Simulation summary

crystal; symmetry; method; enthalpy of formation [eV per atom]; measured
NbIrLi; P-62m; PET-OMat-S (machine-learned potential); -0.2; -
Y4Sc2C3S3; C2/c; DFT-r2SCAN; -1.5; -
Na5Hf2F13; C2/m; DFT-r2SCAN; -3.6; -
dolerophanite (Cu2O(SO4)); -; revPBE; -0.8; formation enthalpy = -917 kJ/mol (powder, 298.15 K, HCl solution calorimetry)
CeGd3N4; P2/c; DFT-r2SCAN; -1.8; -
hexagonal InGaO3; -; revTPSS; -1.8; -
YBi3Ti3O12; Pc; DFT-r2SCAN; -2.7; -
Na2Sn3Br8; C2/m; r²SCAN+rVV10; -1.1; -
NiRh5Zn2B2; P4/mbm; DFT-r2SCAN; -0.3; -
KLiCu2Se2; P-3m1; DFT-r2SCAN; -0.8; -
Zr3TiNb2Ge4; Amm2; r²SCAN+rVV10; -0.8; -
TaRhCu; Imm2; DFT-r2SCAN; -0.3; -